Simulation summary

We ran HSE06 on Cs₂AuF₄ (P4/mmm, #123) and found that its theoretical smallest valence-to-conduction band separation at the same k-point is 2.94 eV and its theoretical Eg^SOC is 2.83 eV. We ran r2SCAN on Ag2TaNiSe4 (P-42m) and found that its theoretical smallest valence-to-conduction band separation at the same k-point is 0.55 eV. We ran HSE06 on BaEuMnS₃ (Cmcm, #63) and found that its theoretical smallest valence-to-conduction band separation at the same k-point is 1.01 eV. When C₆H₈AgBrN₂ (P2₁/c, #14) is calculated with HSE06, the theoretical smallest valence-to-conduction band separation at the same k-point is 3.74 eV and the theoretical Eg^SOC is 3.72 eV. When Ca₃TeO₄Br₂ (Amm2, #38) is calculated with HSE06, the theoretical smallest valence-to-conduction band separation at the same k-point is 5.16 eV, the theoretical Eg^SOC is 4.67 eV and the theoretical Eg^dir (with SOC) is 5.15 eV. When C21H15NO8 (P1) is calculated with r²SCAN+rVV10, the theoretical smallest valence-to-conduction band separation at the same k-point is 3.04 eV. When monoclinic Li₂MnO₃ is calculated with HSE06, the theoretical smallest valence-to-conduction band separation at the same k-point is 4.23 eV. In experiments on it, the optical gap is 2.03 eV (roughly, at an unstated temperature, from the optical absorption edge). When Sc₃AsO₇ (C222₁, #20) is calculated with HSE06, the theoretical smallest valence-to-conduction band separation at the same k-point is 5.28 eV and the theoretical Eg^SOC is 5.07 eV.